First-principles data

Sn2YLa in No. 38 / LAK / cell volume per atom 31.3 A^3/atom
Mn2CuAl3 in Cmmm, no spin / r²SCAN / cell volume per atom 12.3 A^3/atom
ordered In0.25Al0.75P0.25Sb0.75 in No. 160, -1% uniaxial strain along [11-20] / r²SCAN / cell volume per atom 28.3 A^3/atom
TlNBr in No. 14 / r²SCAN+rVV10 / cell volume per atom 32.8 A^3/atom
Mg2TiO4 (magnesium orthotitanate) in No. 55 / r²SCAN / cell volume per atom 10.2 A^3/atom
GaPtSr in No. 194 / r²SCAN / cell volume per atom 24.1 A^3/atom
GaBiF6 in No. 148 / r²SCAN / cell volume per atom 14.5 A^3/atom
MgCu2SiTe4 in No. 121 / r²SCAN+rVV10 / cell volume per atom 27.4 A^3/atom
MgBa2Te3 in No. 62 / r²SCAN / cell volume per atom 38.1 A^3/atom
ZnPtSr in No. 187 / r²SCAN / cell volume per atom 23.6 A^3/atom
GaOF in No. 65 / HSE06 / cell volume per atom 10.6 A^3/atom
Tl2VSiO5 in P4/nmm / PBE+U / cell volume per atom 15.3 A^3/atom
Cu5Au6 in No. 71 / r²SCAN / cell volume per atom 15.3 A^3/atom
Rh3Pt3Zr4Hf2 in No. 47, 1 + 1 superlattice / PET-MAD-S 1.6 (machine-learned potential) / cell volume per atom 18.5 A^3/atom
BaVMnP2 in I-4m2, -1.5% biaxial strain in the (001) plane / SevenNet-l3i5 (machine-learned potential) / cell volume per atom 19.0 A^3/atom
SrCu2Au4 in I4/mmm / r²SCAN / cell volume per atom 18.4 A^3/atom
W3NbS3Se5 in No. 156, +2% biaxial strain in the (0001) plane / rev-vdW-DF2 / cell volume per atom 20.5 A^3/atom
Sr3AuZr4As8O32 in No. 1 / PBEsol / cell volume per atom 15.0 A^3/atom
SiP2O7 (silicon pyrophosphate) in No. 176, -1% biaxial strain in the (0001) plane / MACE-MPA-0 (machine-learned potential) / cell volume per atom 11.8 A^3/atom; vs measured: unstrained SiP2O7 (P21/c): volume = 10.88 Å³/atom (diffraction)
TaRh5 in Cmmm, -0.5% biaxial strain in the (010) plane / r²SCAN / cell volume per atom 14.2 A^3/atom
AgRhMgY in No. 216 / r²SCAN / cell volume per atom 19.2 A^3/atom
Pr4TlTe3 in No. 139 / r²SCAN+rVV10 / cell volume per atom 32.6 A^3/atom
Mg2RuGa in Imm2 / r²SCAN / cell volume per atom 16.0 A^3/atom
ordered Al0.5In0.5NbO4 in No. 3 / r²SCAN+D3(BJ)-ATM / cell volume per atom 11.0 A^3/atom
mullite-type Mn2YbO5 / r²SCAN+U / cell volume per atom 10.7 A^3/atom; vs measured: volume = 10.71 Å³/atom (diffraction)
TaNa3S2Se2 in No. 42 / r²SCAN / cell volume per atom 24.7 A^3/atom
Be2Pt3Li in No. 123 / r²SCAN / cell volume per atom 11.6 A^3/atom
Bi2InS4Cl in C2/m / r²SCAN / cell volume per atom 24.2 A^3/atom
GaAl2As3 in P3m1, +1% biaxial strain in the (10-10) plane / PBEsol / cell volume per atom 23.2 A^3/atom
TlSe-type In0.5Ga0.5Se in No. 140 / vdW-DF-cx / cell volume per atom 24.7 A^3/atom
MgCd2SeSTe in Cm, +1% biaxial strain in the (001) plane / HSE06 / cell volume per atom 29.1 A^3/atom
V5Si2P in I4/mcm / r²SCAN / cell volume per atom 12.8 A^3/atom